Simulation summary

Calculations on monoclinic Cu2SiS3 with DFT-r2SCAN yield a refractive indices for light polarised (at θ = 77° from z and φ = 0° from x) of 2.772, a refractive indices for light polarised (along b) of 2.806 and a refractive indices for light polarised (at θ = 13° from z and φ = 180° from x) of 2.852. Calculations on Li2In2SiS6 (Cc) with DFT-r2SCAN yield a refractive indices for light polarised (along b) of 2.086, a refractive indices for light polarised (at θ = 54° from z and φ = 0° from x) of 2.164 and a refractive indices for light polarised (at θ = 36° from z and φ = 180° from x) of 2.237. With DFT-r2SCAN, we obtain for tetragonal CdP2 a refractive indices for light polarised (across c) of 3.011 and a refractive indices for light polarised (along c) of 2.915. In experiments on it, the refractive index is 3.422 (single crystal, at 632.8 nm, in the basal plane, 293 K) and the refractive index is 3.281 (single crystal, at 632.8 nm, along c, 293 K). Calculations on CaMo2O7 (#4) with DFT-r2SCAN yield a refractive indices for light polarised (along b) of 1.628, a refractive indices for light polarised (at θ = 53° from z and φ = 180° from x) of 1.640 and a refractive indices for light polarised (at θ = 37° from z and φ = 0° from x) of 1.729. Calculations on In2GeTe4 (#82) with r²SCAN and r²SCAN+rVV10 yield a refractive indices for light polarised (across c) of 3.287 and a refractive indices for light polarised (along c) of 3.299. Calculations on Zn2AsPO7 (#8) with DFT-r2SCAN yield a refractive indices for light polarised (at θ = 40° from z and φ = 180° from x) of 1.782, a refractive indices for light polarised (along b) of 1.793 and a refractive indices for light polarised (at θ = 50° from z and φ = 0° from x) of 1.816. Calculations on HfZrSi2O8 (#119) with DFT-r2SCAN yield a refractive indices for light polarised (across c) of 1.930 and a refractive indices for light polarised (along c) of 1.981. With DFT-r2SCAN, we obtain for CuAuAl2O4 (#187) a refractive indices for light polarised (across c) of 2.715 and a refractive indices for light polarised (along c) of 2.192. With DFT-r2SCAN, we obtain for RbCa(CO3)F (P-62m) a refractive indices for light polarised (across c) of 1.565 and a refractive indices for light polarised (along c) of 1.456. With DFT-r2SCAN, we obtain for Mg4SiS6 (#9) a refractive indices for light polarised (at θ = 57° from z and φ = 180° from x) of 2.035, a refractive indices for light polarised (along b) of 2.062 and a refractive indices for light polarised (at θ = 33° from z and φ = 0° from x) of 2.067. With DFT-r2SCAN, we obtain for Sn3W(PO4)6 (#146) a refractive indices for light polarised (across c) of 1.721 and a refractive indices for light polarised (along c) of 1.706. With r²SCAN and r²SCAN+rVV10, we obtain for GeAsP (C2) a refractive indices for light polarised (at θ = 88° from z and φ = 0° from x) of 2.834, a refractive indices for light polarised (along b) of 3.012 and a refractive indices for light polarised (at θ = 2° from z and φ = 180° from x) of 3.059. Calculations on Ba3SrTi4O12 (#107) with DFT-r2SCAN yield a refractive indices for light polarised (across c) of 2.383 and a refractive indices for light polarised (along c) of 2.252. Calculations on CaY2HfO6 (R3) with DFT-r2SCAN yield a refractive indices for light polarised (across c) of 1.969 and a refractive indices for light polarised (along c) of 1.916. With DFT-r2SCAN, we obtain for LaTaO4 (Cmc21) a refractive indices for light polarised (along a) of 2.202, a refractive indices for light polarised (along b) of 2.139 and a refractive indices for light polarised (along c) of 2.154. With DFT-r2SCAN, we obtain for Al3BN4 (#8) a refractive indices for light polarised (at θ = 55° from z and φ = 180° from x) of 2.095, a refractive indices for light polarised (along b) of 2.116 and a refractive indices for light polarised (at θ = 35° from z and φ = 0° from x) of 2.128. Calculations on Ba(AsF6)2 (#1) with r²SCAN and r²SCAN+rVV10 yield a refractive indices for light polarised (at θ = 42° from z and φ = 174° from x) of 1.423, a refractive indices for light polarised (at θ = 48° from z and φ = 6° from x) of 1.429 and a refractive indices for light polarised (at θ = 84° from z and φ = −89° from x) of 1.436. Calculations on ZnBeS2 (Cm) with DFT-r2SCAN yield a refractive indices for light polarised (along b) of 2.274, a refractive indices for light polarised (at θ = 88° from z and φ = 0° from x) of 2.277 and a refractive indices for light polarised (at θ = 2° from z and φ = 180° from x) of 2.302. Calculations on InAl3N4 (#8) with DFT-r2SCAN yield a refractive indices for light polarised (along b) of 2.165, a refractive indices for light polarised (at θ = 42° from z and φ = 180° from x) of 2.184 and a refractive indices for light polarised (at θ = 48° from z and φ = 0° from x) of 2.232. Calculations on AgAlS2 (#33) with DFT-r2SCAN yield a refractive indices for light polarised (along a) of 2.255, a refractive indices for light polarised (along b) of 2.293 and a refractive indices for light polarised (along c) of 2.308. In the lab, AgAlS2 (chalcopyrite, I-42d) shows a refractive index of 2.3. With DFT-r2SCAN, we obtain for Ca2ZnGe2O7 (P-421m) a refractive indices for light polarised (across c) of 1.765 and a refractive indices for light polarised (along c) of 1.772. With DFT-r2SCAN, we obtain for Ca3SiO5 (#186) a refractive indices for light polarised (across c) of 1.733 and a refractive indices for light polarised (along c) of 1.737. In the lab, Ca3SiO5 (hatrurite, R3m) shows a refractive index of 1.718 (at 589 nm, along c). In the lab, Ca3SiO5 (phase not stated) shows a refractive index of 1.724 (at 589 nm, in the basal plane). Calculations on CaBi2PdO6 (#146) with DFT-r2SCAN yield a refractive indices for light polarised (across c) of 2.632 and a refractive indices for light polarised (along c) of 2.532. With r²SCAN and r²SCAN+rVV10, we obtain for MgZn3Te4 (#121) a refractive indices for light polarised (across c) of 2.647 and a refractive indices for light polarised (along c) of 2.640.